ordered Hg0.25Cd0.75Te (space group #215), holes; HSE06 + SOC; Seebeck coefficient at 600 K (doping 1e+18 per cm³) 547 μV/K; Seebeck coefficient at 600 K (doping 1e+19 per cm³) 350 μV/K; Seebeck coefficient at 600 K (doping 1e+20 per cm³) 168 μV/K; Seebeck coefficient at 600 K (doping 1e+21 per cm³) 57 μV/K
CaEuAu2In4 (space group Amm2); DFT (r2SCAN); resistivity times mean free path along worst axis 28.3 ×10⁻¹⁶ Ω m²
CaYTeSe (space group R3m); r²SCAN+rVV10; states at Fermi level with spin-orbit coupling 0.40 per eV per atom
ZrTi2Al5 (space group #139); DFT (r2SCAN); volume 16.6 Å³ per atom
skutterudite IrSb3; revPBE+D3; volume 24.7 Å³ per atom; vs experiment: volume = 24.76 Å³/atom (diffraction)
CaPd4Ga2Al (space group R-3m); DFT (r2SCAN); colour CIELAB (L*) 84; colour CIELAB (a*) -1; colour CIELAB (b*) 17; colour CIELAB (C*) 17
HoCuSi (space group #194); hybrid DFT (HSE06) (remark: 4f levels left out); theoretical band gap 0.00 eV
In3Ga2As2Sb3 (space group #160); DFT (PBEsol) (remark: without LO-TO splitting); highest zone-center phonon 240 cm⁻¹
NbAgZn6 (space group #123); DFT (r2SCAN); electrons per atom (filled shells, Nb 4d) 5.4; band centre from the Fermi level (filled shells, Nb 4d) -2.21 eV; electrons per atom (filled shells, Ag 4d) 9.8; band centre from the Fermi level (filled shells, Ag 4d) -5.91 eV; electrons per atom (filled shells, Zn 3d) 10; band centre from the Fermi level (filled shells, Zn 3d) -7.90 eV
Al2CS (space group #122); r²SCAN shifted to the HSE06 gap; theoretical onset above band gap 1.18 eV; onset of direct absorption at 10 per μm 4.67 eV; direct absorption at 589 nm 0.00 per μm; efficiency of an ideal solar cell 0.5 μm thick by direct absorption 0.4 %
Ti5MnSb2 (space group I4/mcm); DFT (r2SCAN); formation energy -0.45 eV per atom
Rb2PbO3 (space group #36); DFT (r2SCAN) (remark: without LO-TO splitting); highest zone-center phonon 595 cm⁻¹
Ti2WAl3 (space group #65); hybrid DFT (HSE06); lowest optical phonon at the zone centre (negative if imaginary) 177.6 cm⁻¹
CuAlTeS (space group #24), at 300 K; DFT (r2SCAN); frequency below which heat is carried in 100 nm grains (50%) 42 cm-1; frequency below which heat is carried in 100 nm grains (90%) 100 cm-1
La3Ag3Al8 (space group #71); DFT (r2SCAN) (remark: metallic, and in good metals electrons carry most of the heat); bulk over shear modulus 1.51; longitudinal sound speed 5.21 km/s; transverse sound speed 3.09 km/s; mean sound speed 3.42 km/s; Debye temperature 369 K; minimum lattice thermal conductivity 0.83 W/(m K)
CaNiSb (space group Pnma); DFT (r2SCAN); unscreened plasma energy of free electrons 3.38 eV; least unscreened plasma energy over polarisations 2.68 eV; lowest plasmon 14.89 eV; sunlight absorbed by an opaque piece 56 %; daylight through a 10 nm film 34 %; width of hyperbolic range 0.00 eV
LaMnCo2 (space group #166); DFT (r2SCAN); density of states within about 0.2 eV of the Fermi level 1.147 states/eV per atom; mean Fermi velocity 2.631 10⁵ m/s; spin polarisation near the Fermi level -61.43 %; largest spin moment on one atom 3.605 μB
Na3GaSiO5 (space group #33), gap: HSE06, wavelength: 589, thickness: 500; r²SCAN with independent particles and HSE06's gap, at long wavelengths; long-wave refractive index by independent particles 1.58; long-wave birefringence by independent particles 0.016
BaCdPoO (space group #186); r²SCAN+rVV10; energy above hull 0.0 meV/atom; cohesive energy 3.84 eV/atom; density 6.79 g/cm³; formation energy with spin-orbit coupling -1.580 eV/atom
Hf6Ir5Rh (space group #2), neutral native hafnium interstitial, 24-atom cell; r²SCAN+SOC; density of states within about 0.4 eV of the Fermi level 0.482 states/eV per atom
Lu0.25Sc0.75VO4 (space group I41/amd), random alloy; DFT (r2SCAN); formation energy -3.16 eV per atom
CuAg5Zn2 (space group #38); DFT (r2SCAN); nearest neighbours (Ag–Zn) 2.73 Å; nearest neighbours (Cu–Ag) 2.77 Å; nearest neighbours (Ag–Ag) 2.78 Å
Ti2RhGa3 (space group #194); DFT (r2SCAN); magnetic moment 0.00 μB per atom
SrHg2O2Cl2 (space group #14), lithium replacing mercury, site 4e at 0.4 0.67 0.37, in equilibrium with the phases into which the crystal would decompose; r²SCAN with HSE06 band edges; formation energy with Fermi level at valence band top (charge +2) 0.37 eV; formation energy with Fermi level at valence band top (charge 0) 1.31 eV; formation energy with Fermi level at valence band top (charge -1) 2.61 eV
SnGe2O6 (space group #15); DFT (r2SCAN); nearest neighbours (Ge–O) 1.72 Å; nearest neighbours (Sn–O) 1.98 Å
C12H13N5O2 (space group P-1); hybrid DFT (HSE06); theoretical band gap 2.76 eV
MgHfWO6 (space group P42nm), electrons; HSE06 + SOC; highest power factor over relaxation time (300 K) 11 ×10¹⁰ W/(m K² s); highest power factor over relaxation time (600 K) 18 ×10¹⁰ W/(m K² s); highest power factor over relaxation time (900 K) 19 ×10¹⁰ W/(m K² s)
Na2SnTe3 (space group #36); PET-MAD-S 1.6 (machine-learned potential); bulk modulus 16 GPa
C9H3F5O2 (space group #2); r²SCAN+rVV10; electrons per atom (filled shells, C 2p) 2.4; band centre from the valence band top (filled shells, C 2p) -5.46 eV; electrons per atom (filled shells, H 1s) 0.6; band centre from the valence band top (filled shells, H 1s) -6.01 eV; electrons per atom (filled shells, O 2p) 4.6; band centre from the valence band top (filled shells, O 2p) -3.75 eV
LuCr4Al8 (space group #139); DFT (r2SCAN); mean field temperature 2770 K; Curie Weiss temperature -1530 K; magnon bandwidth 602 meV
BaCoTe2O8 (space group #12); r²SCAN+U; elastic constant (C44) 23.4 GPa; elastic constant (C55) 27.9 GPa; elastic constant (C66) 14.0 GPa; elastic constant (C15) -16.8 GPa; elastic constant (C25) -5.8 GPa; elastic constant (C35) -9.9 GPa
AuIn2 (space group Fm-3m); rVV10; longitudinal speed of sound 2.76 km/s; transverse speed of sound 1.28 km/s; Debye temperature 145 K; vs experiment: Debye temperature = 187 K